Calculated properties

Q: What does r²SCAN with HSE06 band edges give for Be on the Ge site in tetragonal Ag2 Be1 Ge1 Se4 (space group I4̄) (at the chemical potential limit most favorable to the defect) (remark: further charges may be stable)?
A: The formation energy with the Fermi level at midgap is 0.96 eV.

Task: estimate the r²SCAN with HSE06 band edges result for C incorporated on the P sublattice in monoclinic As1 Ge1 P1 Zn1 (space group Cc) (at the chemical potential limit most favorable to the defect).
Answer: formation energy (charge 0, Fermi level at VBM) 2.50 eV and formation energy (charge -1, Fermi level at VBM) 2.52 eV

Task: estimate the r²SCAN+D3(BJ) result for Ge4SF6 (space group R3) (at 3 GPa).
Answer: volume strain εV -12.14 %

Task: estimate the r²SCAN+rVV10 result for orthorhombic La2 S4 Zn1 (space group Pnma) (temp. 300 K).
Answer: upper cut-off frequency enclosing 50% of the integrated spectral thermal conductivity κ(ω) for 100 nm grains 43 cm^-1 and upper cut-off frequency enclosing 90% of the integrated spectral thermal conductivity κ(ω) for 100 nm grains 122 cm^-1

Task: estimate the r²SCAN+rVV10 result for monoclinic Mg2 Mn1 Te3 (space group Cc).
Answer: specific heat capacity at constant volume cV (T = 298 K) 0.291 J/g·K

Task: estimate the r²SCAN+rVV10 result for Ba4SbPO (space group I4mm).
Answer: ratio of bulk modulus to shear modulus 2.02, longitudinal sound velocity 3.63 km/s, transverse sound velocity 1.99 km/s, average speed of sound 2.21 km/s, θD 204 K and amorphous limit of the lattice thermal conductivity 0.40 W m-1 K-1

Q: What does r2SCAN give for tetragonal Ce1 Ge2 Ir1 Rh1 (space group P4/nmm)?
A: The (ρλ)_max (worst transport axis) is 58.9 ×10⁻¹⁶ Ω m².

Task: estimate the PBEsol0 result for InGaZnO4 (space group R3m) (-2% uniaxial strain along [0001]).
Answer: calculated minimum direct energy gap 3.704 eV
In experiments on unstrained InGaZnO4 (R-3m), the band gap is 3.27 eV (powder, optical gap).

Q: What does MACE-MPA-0+D3(BJ) (machine-learned potential) give for a sheet of triclinic ordered ReS₀.₅Se₀.₅Te (space group P1̄) (layer count 3)?
A: The cleavage energy is 0.7 J/m^2.

Q: What does r²SCAN with HSE06 band edges give for C incorporated on the P sublattice in monoclinic P2 Sr1 (space group P2₁/c) (Wyckoff site 4e at 0.16, 0.69, 0.33, growth conditions giving the lowest defect formation energy)?
A: The formation energy (charge +1, Fermi level at VBM) is 2.10 eV, the formation energy (charge 0, Fermi level at VBM) is 2.28 eV and the formation energy (charge -1, Fermi level at VBM) is 3.15 eV.

Task: estimate the r²SCAN with HSE06 band edges result for NbO deposited on 3C-SiC (110) (remark: this method failed its lab check).
Answer: n-SBH 0.66 eV and p-SBH 1.56 eV

Task: estimate the r2SCAN result for orthorhombic Cr2 S4 V1 (space group Pbam).
Answer: N(EF) 0.38 per eV per atom

Q: What does LDA give for InSbF6 (space group C2/m) (-3% uniaxial strain along [100])?
A: The electron band mass is 0.54 m_e.

Q: What does r2SCAN give for trigonal Al3 Ca3 O14 Sb1 Si2 (space group P321)?
A: The average on-site IFC (Ca) is 104 N/m, the average on-site IFC (Al) is 427 N/m, the average on-site IFC (Sb) is 670 N/m, the average on-site IFC (Si) is 764 N/m and the average on-site IFC (O) is 296 N/m.

Q: What does r2SCAN give for monoclinic Ag1 C1 Y2 (space group P2₁/m)?
A: The avg. Bader vol. (Y) is 15.9 Å³, the avg. Bader vol. (Ag) is 32.2 Å³ and the avg. Bader vol. (C) is 20.6 Å³.

Q: What does HSE06 give for cubic aluminium nitride (space group F4̄3m)?
A: The highest Γ-point phonon frequency without LO–TO splitting (HSE06) is 665 cm^-1, the integrated molar absorption coefficient of the strongest IR line at the HSE06 level is 2070 km/mol per formula unit, the total IR intensity per unit volume (HSE06) is 99.54 km/mol per Å³, the HSE06 intensity of the strongest IR band as a share of the total IR intensity is 100 % and the HSE06 frequency of the most intense IR mode is 665 cm^-1.
Experiment gives AlN (F-43m) a highest zone-centre phonon of 646 cm⁻¹ (film, infrared spectroscopic ellipsometry).